Calculated properties

In the lab, La21Mn8C12Bi7 (Fm-3m) shows a volume of 23.86 Å³/atom (295 K, diffraction).
Q: What does r²SCAN give for cubic La21Mn8C12Bi7 (Fm-3m)?
A: The V/N is 24 Å^3/atom.

Q: What does r2SCAN + spin-orbit coupling give for hole carriers in trigonal AlGa2La3O9 (P-3m1)?
A: The Seebeck coefficient at 900 K and a carrier concentration of 1e+18 cm⁻³ is 895 uV/K, the Seebeck coefficient at 900 K and a carrier concentration of 1e+19 cm⁻³ is 697 uV/K, the Seebeck coefficient at 900 K and a carrier concentration of 1e+20 cm⁻³ is 499 uV/K and the Seebeck coefficient at 900 K and a carrier concentration of 1e+21 cm⁻³ is 302 uV/K.

Q: What does PBEsol+SOC give for cubic GaCo2Ge (Fm-3m)?
A: The magnetic moment is 0.3 μ_B/atom.

Q: What does BEEF-vdW give for a (100) film of CrCo5 (about 7 Å thick ({110} on the underlying cubic axes), with Rh for the outermost Co) (remark: doubtful)?
A: The work function Φ is 4.8 eV.

Task: estimate the r2SCAN+rVV10 result for rhombohedral KGeSb (R3m).
Answer: energy offset between the first and second valence bands 0.47 eV

As measured, CdAg2SiS4 (Pmn21) has a band gap of 2.56 eV (powder, diffuse reflectance).
Q: What does HSE06 give for wurtz-stannite CdAg2SiS4?
A: The calculated lowest direct band-gap energy E_dir is 2.247 eV.

Q: What does DD-r2SCANH with spin-orbit coupling give for hexagonal ThCa2F6 (P63/mmc)?
A: The Eg^dir − Eg (DD-r2SCANH) is 0.05 eV.

Task: estimate the PBEsol result for cubic AgPd2Sb (Fm-3m).
Answer: minimum optical phonon frequency ω_min at the Γ point (imaginary modes negative) 116.3 1/cm

Q: What does r2SCAN+rVV10 give for orthorhombic zinc orthoborate (Pnnm)?
A: The calculated band gap is 3.4 eV.

Task: estimate the HSE06 result for trigonal AlZnAu2Li (P3m1).
Answer: heat of formation -0.4 eV/atom

Q: What does LDA give for tetragonal MnCs3Cl5 (I4/mcm)?
A: The largest local magnetic moment (spin contribution) is 4.689 Bohr magnetons.

Q: What does r²SCAN give for C49-TiSi2(010)/Si0.5Ge0.5(001) interface with B substituted for Ge or Si (impurity sheet density 1.62×10¹⁴ cm⁻²) (remark: another sort of site lies lower; the Fermi level reaches a band edge; an idealized interface; this method failed its lab check)?
A: The electron Schottky barrier height shift, doped minus undoped is 0.32 eV.

Task: estimate the r²SCAN result for triclinic MoNb3Ta (P-1).
Answer: Bader volume averaged over Ta sites 18.3 Å3, Bader volume averaged over Nb sites 16.8 Å3 and Bader volume averaged over Mo sites 18.7 Å3

Q: What does PBEsol give for RhPt2Sn (P4/mmm) (-2.4% uniaxial strain along [110])?
A: The calculated band gap is 0.0 eV.

In the lab, Li2CdGeS4 (Pmn21) shows a band gap of 3.1 eV (powder, diffuse reflectance).
Q: What does evGW0 give for Li2CdGeS4 (Pmn21) (on the r2SCAN structure)?
A: The calculated direct band gap is 4.30 eV.

Q: What does PBEsol give for neutral Va_B in monoclinic K3BP2 (C2/c) (periodic cell with 24 atoms) (remark: doubtful)?
A: The calculated widest band gap in the vicinity of the Fermi level is 0.714 eV.

Task: estimate the r²SCAN result for rhombohedral Rh3Tl2NaF12 (R-3m).
Answer: energy above the hull (EAH) 29 meV per atom, crystal binding energy relative to isolated atoms 3.77 eV/atom, ρ_calc 5.75 g cm⁻³ and DFT+SOC formation energy -1.972 eV/atom

Q: What does r²SCAN give for Pd7GaAs2Te2 (I4/mmm)?
A: The interband ε2 at 0.5 eV is 31, the interband ε2 at 0.75 eV is 36, the interband ε2 at 1 eV is 50, the interband ε2 at 1.25 eV is 46, the interband ε2 at 1.5 eV is 37 and the interband ε2 at 2 eV is 23.

Task: estimate the r²SCAN result for V4SnC2S (P-6m2).
Answer: DOS at EF 0.50 per eV per atom

Q: What does r²SCAN give for SnP4O12 (Pbcn)?
A: The O 2p orbital occupancy per atom is 5.0 and the barycentre of the filled part of the O 2p band referenced to the valence band edge Ev is -3.23 eV.

Q: What does r2SCAN with HSE06 band edges give for Nd_Sr in orthorhombic ScCuSrSe2S (Cmcm) (at the allowed chemical potentials that minimize its formation energy) (remark: further charges may be stable)?
A: The defect formation energy with EF halfway between the VBM and CBM is 0.23 eV.

Q: What does HSE06 give for monoclinic Rh2Ge3Te3 (Cc)?
A: The calculated band gap is 0.0 eV.

Task: estimate the r²SCAN result for neutral Va_Tl in tetragonal Cu2YBa2TlO7 (P4/mmm) (Tl-rich conditions) (remark: Another defect let the crystal relax to a form that is 11 meV per atom lower, so the crystal is unstable at 0 K, and these numbers are for the undistorted form).
Answer: defect formation enthalpy ΔHf 2.3 eV

Q: What does SevenNet-0 (machine-learned potential) give for rhombohedral Pt2Zr2GeSi (R3m)?
A: The bulk modulus B is 144 GPa.